r2SCAN+rVV10 predicts that CaEuPBr in R3m has an avg. Bader charge (Ca) of 1.46 e, an avg. Bader charge (Eu) of 1.38 e, an avg. Bader charge (P) of -1.96 e and an avg. Bader charge (Br) of -0.88 e. DFT-PBEsol predicts that Hf2TiZr6Ag3 in Cmmm has an atomic volume of 20 Å³/atom. hybrid DFT (HSE06) gives the (110) surface plane of monoclinic Cs3AlO3 in P21/c, no. 14 (top layer Cs (out of CsO), then O, Cs (out of CsO), O, Cs, Al and 2 O, from the bulk band edges) an E_vac − E_CBM of -0.9 eV. r2SCAN+rVV10 with HSE06 band edges predicts that a cubic KMgF3 (100)/tetragonal K2MgH4 (001) junction, lattice match 2 has a VBO (film relative to the substrate) of -4.61 eV and a CBO (film relative to the substrate) of 0.587 eV. DFT (r2SCAN) predicts that hexagonal Y2PdAs2 in P63mc, no. 186 has an atomic volume of 22 Å³/atom. DFT (r2SCAN) predicts that monoclinic La2Nb2N5 in C2/m, no. 12 has a L* value of 59, a CIELAB a* of 1, a b* of -5 and a CIELAB chroma of 5. DFT (r2SCAN) predicts that orthorhombic ScW2N5 in Cmcm, no. 63 has a net spin moment of 0.0 Bohr magnetons per atom. DFT (r2SCAN) gives SrNi6Ga12 in R-3m a worst-axis resistivity scaling figure of merit ρ0 × λ of 42.1 ×10⁻¹⁶ Ω m². DFT (LDA) predicts that a neutral tungsten-on-ruthenium antisite defect (W_{Ru}) (site 2 of 2) in hexagonal VWRu6 in P-6m2, no. 187 (24-atom supercell) has a N(E) within ~0.4 eV of EF of 1.005 states/eV per atom. DFT (r2SCAN) predicts that batisite (Na2BaTi2Si4O14) in Ima2, no. 46 has a largest electronic linear electro-optic coefficient r^el of 2.33 pm/V. WC predicts that monoclinic Au2CuSn4 in C2/m, no. 12 (remark: doubtful: it includes the strain energy of another functional's geometry) has a ΔHf of -0.1 eV/atom. DFT (r2SCAN) gives cubic PdCd in Pm-3m, no. 221 a calculated electronic band gap of 0.0 eV. DFT (r2SCAN) predicts that tetragonal Nb2RuPdSn2 in I-42d, no. 122 has a no of 4.896 and a n (E ∥ c) of 4.898. r2SCAN+U gives tetragonal Mg14ZnNiO16 in P4/mmm, no. 123 (calculated at 600 K) a median mean free path (MFP) of heat-conducting phonons of 69 nm, a median group velocity of heat-carrying phonons of 5.8 km s⁻¹ and a median relaxation time τ of the heat carriers of 13 ps. DFT (LDA) predicts that an ultrathin sheet of monoclinic Sb4S2SeTe3 in Cm, no. 8 (number of layers: 1) (remark: doubtful) has an E_vac − E_CBM of 5.3 eV. DFT (r2SCAN) predicts that orthorhombic CsHgF5 in Imma, no. 74 has an electronic density of states N(EF) with SO coupling of 0.36 per eV per atom. r2SCAN+rVV10 predicts that monoclinic Rb2Tl2GeO4 in P21/m, no. 11 has a ΔHf of -1.5 eV/atom. r2SCAN + spin-orbit coupling predicts that electron carriers in monoclinic sodium triphosphate (Na5P3O10) in C2/c, no. 15 has a thermoelectric power (TEP) at 600 K with doping of 1e+18 per cubic centimetre of -498 μV K⁻¹, a thermoelectric power (TEP) at 600 K with doping of 1e+19 per cubic centimetre of -302 μV K⁻¹ and a thermoelectric power (TEP) at 600 K with doping of 1e+20 per cubic centimetre of -127 μV K⁻¹. DFT (r2SCAN) gives orthorhombic Ag4Zn2Ga in Cmmm, no. 65 an interband contribution to ε2 at 0.5 eV of 85, an interband contribution to ε2 at 0.75 eV of 44, an interband contribution to ε2 at 1 eV of 32, an interband contribution to ε2 at 1.25 eV of 25, an interband contribution to ε2 at 1.5 eV of 19 and an interband contribution to ε2 at 2 eV of 17. DFT (r2SCAN) predicts that TiRh2Pd in P4/mmm has a volume-normalized absorption cross section of a small nanosphere in water (400–700 nm) of 6.8 μm²/μm³ and a volume-normalized absorption cross section of a small nanosphere in water (700–1350 nm) of 2.8 μm²/μm³. r2SCAN+U gives copper oxoselenite-II a maximum local spin magnetic moment μ_spin within a sphere of 0.69 μ_B, an average spin splitting in the highest 1 eV of occupied states of 0.024 eV, an average spin splitting within 1 eV above the conduction band minimum of 0.013 eV and a ΔE (lowest non-altermagnetic order minus lowest altermagnetic order) of 2.1 meV per magnetic atom. In the lab, Cu2O(SeO3) (cubic chiral, P213) shows an ordered moment of 0.92 μB (for Cu, 20 K, neutron powder diffraction). r2SCAN+rVV10 predicts that monoclinic Li3Y2NpTe6 in C2/m, no. 12 has a conduction-band effective mass at 2° from the a axis of 0.32 mₑ, a b-axis electron effective mass of 0.40 mₑ and a me* at 2° from the ab-plane normal of 0.49 mₑ. DFT (r2SCAN) predicts that cubic Fe2In2O7 in Fd-3m, no. 227 has an average iron spin moment with its induced spin polarisation included of 3.97 μ_B. r2SCAN+rVV10 predicts that rhombohedral HSQ (H2Si2O3) in R-3, no. 148 has a ΔE_hull of 35 meV per atom, a cohesive energy of 5.20 eV/atom and a volumetric mass density of 2.09 g/cc. Measurements on it find a density of 1.88 g/cm³ (293 K). DFT (r2SCAN) gives cubic Rb2BiPaO6 in Fm-3m, no. 225 a ΔHf of -2.3 eV/atom. DFT (r2SCAN) gives tetragonal Sc2Mg3Au2Zn in P-4m2, no. 115 an ωp of 4.17 eV, an RMS Fermi velocity of 5.07 ×10⁵ m/s, a ρλ of 15.8 ×10⁻¹⁶ Ω m², a lowest free-carrier plasma energy of 3.77 eV, a largest principal plasma frequency of 4.36 eV and a figure of merit ρλ along the optimal transport axis of 14.4 ×10⁻¹⁶ Ω m². r2SCAN+U gives Fe5O7 in Cm a mean Fe Bader volume of 7.8 Å³ and a mean O Bader volume of 11.2 Å³. DFT (r2SCAN) predicts that orthorhombic FeRh2Ir2 in Immm, no. 71 has a net spin moment of 0.0 Bohr magnetons per atom. r2SCAN+rVV10 gives the (210) surface of NiTe2 in Pnnm (no spin) a surface energy γ of 0.4 J m-2. DFT (r2SCAN) predicts that skutterudite YRu4P12 has a superconducting gap Δ of 0.77 meV, a relative spread of the superconducting gap of 12 %, a London magnetic penetration depth of 160 nm, a coherence length of 36 nm, a renormalized Sommerfeld coefficient γ0(1 + λep) of 21 mJ/(K² mol of formula units) and a N(EF) for both spins of 0.32 per eV per atom. r2SCAN+rVV10 with HSE06 band edges gives sulfur at the fluorine position (S_{F}) in orthorhombic CH10AlFN2O6P2 in Cmcm, no. 63 a zero-phonon line energy E_ZPL for capture of an electron by the defect with charge 0 of 3.69 eV. r2SCAN + spin-orbit coupling predicts that orthorhombic V3Rh3Ir2 in Immm, no. 71 has a magnetic anisotropy constant K of 0.77 MJ/m³, a MAE of 0.53 meV per magnetic atom and a net spin magnetization of 0.20 T.